nickel (Fm-3m) by GGA-PBEsol => a-axis lattice constant 3.464 Å, mass density 9.383 g/cm3, average nearest-neighbour interatomic distance 2.449 Å, smallest interatomic separation 2.449 Å [expt.: a = 3.524 Å (fcc), density 8.9 g/cm³ (fcc, 298 K)]
VFeP2S6 (C2) by rVV10 => a-axis lattice constant 5.847 Å, b lattice parameter 10.47 Å, length of lattice vector c 6.648 Å, mass density 3.075 g/cm3, average nearest-neighbour interatomic distance 2.141 Å, angle between the a and c axes of the conventional cell 106.6 deg
AlB2-type scandium diboride, P = 6 GPa by GGA-PBEsol => a-axis lattice constant 3.099 Å, length of lattice vector c 3.445 Å, mass density 3.858 g/cm3, average nearest-neighbour interatomic distance 2.021 Å, shortest B nearest-neighbour distance 1.789 Å, d_max from B to its first coordination shell 1.789 Å [expt.: ScB2 (AlB2 type, P6/mmm) at ambient pressure: density 3.665 g/cm³ (calculated from lattice constants, X-ray); ScB2 (P6/mmm) at ambient pressure: a = 3.15, c = 3.504 Å (single crystal, 213 K, single-crystal X-ray diffraction)]
SnSi3 (Fmm2) by r²SCAN => a-axis lattice constant 4.024 Å, b lattice parameter 9.640 Å, length of lattice vector c 10.18 Å, mass density 3.414 g/cm3, average nearest-neighbour interatomic distance 2.418 Å, shortest Si nearest-neighbour distance 2.373 Å